{"compound": "Mg2Pt5Au", "space_group": "Pbam", "system": "neutral V_Pt defect (site 2 of 3), supercell size: 32 atoms, reference: pure elements", "method": "DFT (r2SCAN)", "defect formation enthalpy ΔH_f [eV]": 1.49}
{"compound": "PdGaRhO6", "space_group": "P42nm", "method": "DFT (r2SCAN)", "separation of the two highest valence bands in the VBM spin channel [eV]": 0.00}
{"compound": "Ba2RhPtSn4", "space_group": "Amm2", "method": "DFT (r2SCAN)", "density of states at the Fermi level with spin-orbit coupling [per eV per atom]": 0.42}
{"compound": "Ni4Pt5", "space_group": "P1", "method": "DFT (r2SCAN)", "abs(m_spin) on Ni (SOC) [μB]": 0.99, "abs(m_spin) on Pt (SOC) [μB]": 0.30, "spin contribution to the total magnetic moment with SOC [μB per formula unit]": 5.11}
{"compound": "Cs6NpO6", "space_group": "R-3", "method": "r²SCAN+U", "E_above_hull [meV/atom]": 0.0, "density ρ [g/cm3]": 5.78}
{"compound": "HoFeO3", "space_group": "Pnma", "measured": "a = 5.283, b = 5.591, c = 7.61 Å (orthorhombic GdFeO3-type perovskite, 300 K, Pbnm setting, powder XRD, on the paper's own axes)", "method": "HSEsol", "unit-cell edge length a [Å]": 5.531, "lattice constant b [Å]": 7.515, "c [Å]": 5.201}
{"compound": "Sc4CS3", "space_group": "I4/mmm", "method": "DFT (PBEsol)", "lowest q = 0 optical phonon frequency ν_opt (minus sign if imaginary) [cm^-1]": 119.9}
{"compound": "WNiP2", "space_group": "P6_3/mmc", "system": "(0001)-oriented surface, outermost layer half a layer of Ni, subsurface P", "method": "DFT (r2SCAN)", "vacuum work function [eV]": 4.54}
{"compound": "beryllium telluride", "space_group": "P4_2/mnm", "measured": "BeTe (F-43m): smallest direct gap 4.1 eV (298 K)", "method": "r²SCAN0", "theoretical lowest direct bandgap [eV]": 3.825}
{"compound": "BaMgAl2Sn", "space_group": "Imm2", "method": "DFT (r2SCAN)", "optical dielectric constant (real part, 633 nm)": 7.3, "imaginary dielectric function ε_2(633 nm)": 23}
{"compound": "FrAlH4", "space_group": "I41/amd", "method": "DFT (r2SCAN)", "theoretical E_g^dir [eV]": 4.95, "theoretical E_g^SOC [eV]": 4.81, "theoretical E_g^dir (with SOC) [eV]": 4.94}
{"compound": "Pd6SnTe", "space_group": "P4/mmm", "method": "DFT (r2SCAN)", "imaginary part of the dielectric constant due to interband transitions at 3 eV": 11, "imaginary part of the dielectric constant due to interband transitions at 5 eV": 6.6}
{"compound": "Cs2MgPu2S6", "space_group": "C2/m", "method": "r²SCAN+rVV10", "effective hole mass along a direction 4° from the a axis [m0]": 1.7, "hole effective mass along the b axis [m0]": 4.4, "effective mass of holes at 4° to the ab-plane normal [m0]": 18}
{"compound": "Cs3OsO5", "space_group": "Cmcm", "method": "hybrid DFT (HSE06)", "theoretical E_g^dir [eV]": 1.47}
{"compound": "C7H15B10CoS2", "space_group": "P-1", "method": "r²SCAN+rVV10", "E_above_hull [meV/atom]": 202, "cohesive energy [eV per atom]": 4.72, "density ρ [g/cm3]": 1.56}
{"compound": "CaInGa2", "space_group": "Cmcm", "method": "DFT (PBEsol)", "DOS near E_F (about ±0.2 eV) [states/eV per atom]": 0.399}
{"compound": "Pt3Rh3Mg4In2", "space_group": "P4/mmm", "system": "superlattice period 1 + 1", "method": "DFT (PBEsol)", "remark": "doubtful", "DOS near E_F (about ±0.4 eV) [states/eV per atom]": 0.270}
{"compound": "BaCuPaS4", "space_group": "P2_1/m", "method": "r²SCAN shifted to the HSE06 gap", "theoretical E_onset − E_g [eV]": 0.09, "direct absorption onset at α = 10 μm⁻¹ [eV]": 1.74, "direct-transition absorption coefficient α(589 nm) [per μm]": 20, "ideal solar conversion efficiency of a 0.5 micron thick PV cell without phonon-assisted absorption [%]": 28.7}
{"compound": "MnTcBr6", "space_group": "P-31m", "method": "r²SCAN+U+rVV10", "CBM effective mass [m0]": 5.80}
{"compound": "LaIrCoP2", "space_group": "I-4m2", "method": "PBEsol+DMFT", "largest long-lived d-shell local moment in the paramagnetic state [μB]": 0.269, "max. instantaneous d moment [μB]": 1.402}
{"compound": "SrHfO3/Y0.5Bi0.5Sc0.25In0.75O3 on PbHf0.75Ti0.25O3(001)", "method": "a dielectric-dependent hybrid with spin–orbit coupling", "valence band lineup (SrHfO3 measured from Y0.5Bi0.5Sc0.25In0.75O3) [eV]": -1.287, "theoretical band gap E_g of SrHfO3 [eV]": 6.412, "theoretical band gap E_g of Y0.5Bi0.5Sc0.25In0.75O3 [eV]": 4.150}
{"compound": "BaSrAl2Ge2", "space_group": "P-3m1", "method": "DFT (r2SCAN)", "position of the reflectivity dip [nm]": 740, "reflectance at the local minimum of the reflection spectrum [%]": 29}
{"compound": "Hf10Ga6N", "space_group": "P-31m", "method": "DFT (r2SCAN)", "shear modulus G [GPa]": 75.4, "Young modulus [GPa]": 191, "Poisson's ratio σ": 0.27, "density ρ [g/cm3]": 11.9, "K [GPa]": 137, "A^U": 0.24}
{"compound": "Ti2AlO", "space_group": "P6_3/mmc", "method": "r²SCAN+rVV10", "magnetic moment [μB per atom]": 0.00}
{"compound": "vacancy-ordered double perovskite rubidium hexabromotellurate", "space_group": "Fm-3m", "method": "r²SCAN+D3", "ΔE_f [eV per atom]": -1.20}
{"compound": "AgScTe2", "space_group": "P-4m2", "method": "r²SCAN+rVV10", "CBM effective mass [m0]": 1.20}
{"compound": "Ca3Ni2V3O12", "space_group": "I-42d", "method": "r²SCAN+U", "Bader partial charge averaged over Ca sites [e]": 1.62, "Bader partial charge averaged over Ni sites [e]": 1.37, "Bader partial charge averaged over V sites [e]": 2.21, "Bader partial charge averaged over O sites [e]": -1.19}
{"compound": "La2Cu2O5", "space_group": "Pbam", "method": "DFT (r2SCAN)", "maximum local spin magnetic moment μ_spin within a sphere [μB]": 0.51, "energy by which the best altermagnetic configuration is favored over the best non-altermagnetic one [meV per magnetic atom]": -94}
{"compound": "La2Mo2Ge2C", "space_group": "C2/m", "method": "DFT (r2SCAN)", "centroid of the occupied Ge 4s PDOS (E_F = 0) [eV]": -8.72, "per-atom electron population of the occupied Ge(4p) states": 2.9, "centroid of the occupied Ge 4p PDOS (E_F = 0) [eV]": -2.64, "per-atom electron population of the occupied C(2p) states": 3.1, "centroid of the occupied C 2p PDOS (E_F = 0) [eV]": -3.09}
{"compound": "74.2SiO2–16.5CaO–3.1P2O5–6.2TiO2 glass (mol%)", "method": "r²SCAN with HSE06's shift", "remark": "a learned potential made the glass", "refractive index at 633 nm": 1.558}
{"compound": "Cu2MgSiSe2S2", "space_group": "C2", "system": "at 600 K", "method": "DFT (r2SCAN)", "cubic-to-harmonic force ratio in percent at classical thermal displacements": 28, "percentage of the inverse lifetime of heat-carrying phonons due to four-phonon collisions": 22, "100 × κ_C/(κ_P + κ_C)": 9}
{"compound": "Sr2Pt3Zn4In", "space_group": "P-4m2", "method": "DFT (r2SCAN)", "imaginary part of the dielectric constant due to interband transitions at 0.5 eV": 91, "imaginary part of the dielectric constant due to interband transitions at 0.75 eV": 60, "imaginary part of the dielectric constant due to interband transitions at 1 eV": 36, "imaginary part of the dielectric constant due to interband transitions at 1.25 eV": 24, "imaginary part of the dielectric constant due to interband transitions at 1.5 eV": 17, "imaginary part of the dielectric constant due to interband transitions at 2 eV": 17}